First-principles data

Y2Ti3O9 (Pnma)
functional: r2SCAN
calculated E_gap: 3.00 eV

zinc-blende BeSe (F-43m)
functional: r2SCAN-L
average volume per atom: 17.2 Å^3/atom

LaScPt2Zn (I-4m2)
functional: r2SCAN
EFG V_zz (La): 10.4 ×10²¹ V/m²
lanthanum electric field gradient (EFG) asymmetry parameter: 0.00
magnitude of e²qQ/h at the La site: 51.6 MHz
highest pure quadrupole resonance frequency of lanthanum: 11.1 MHz
EFG V_zz (Sc): 1.21 ×10²¹ V/m²
scandium electric field gradient (EFG) asymmetry parameter: 0.00

KNaLaNbO5 (P4/nmm), interstitial H
functional: HSE06
(+/-) transition level above the valence band: 3.46 eV
(+/-) transition level below the conduction band: 1.61 eV

CaAg4Al4 (I4/m)
functional: r2SCAN
density of states at the Fermi level: 0.18 per eV per atom

BaCr10O15 (Cmce)
functional: r2SCAN+U
a-axis hole effective mass: 12 m_0
hole eff. mass (b direction): 23 m_0
c-axis hole mass m_h,c: 24 m_0

Ba2NiPaO6 (Fm-3m)
functional: r2SCAN
average spin moment per Ni atom including induced moments: 0.99 μB

HfTaCo4 (F-43m)
functional: r2SCAN
average volume per atom: 13.2 Å^3/atom

NaY2PaS6 (R3)
functional: r2SCAN+rVV10
m_n* parallel to the (001) plane: 23 m_0
electron effective mass m_e* along the c direction: 33 m_0

Ag3SF (P21/c)
functional: r2SCAN
energy offset between the first and second valence bands: 0.22 eV

spinel CdAl2Se4
functional: r2SCAN
average volume per atom: 22.9 Å^3/atom
expt.: CdAl2Se4 (I-4): volume = 25.20 Å³/atom (diffraction)

CaPdO3 (Imma)
functional: r2SCAN
mean Ca Bader volume: 11.5 Å^3
mean Pd Bader volume: 10.9 Å^3
mean O Bader volume: 11.8 Å^3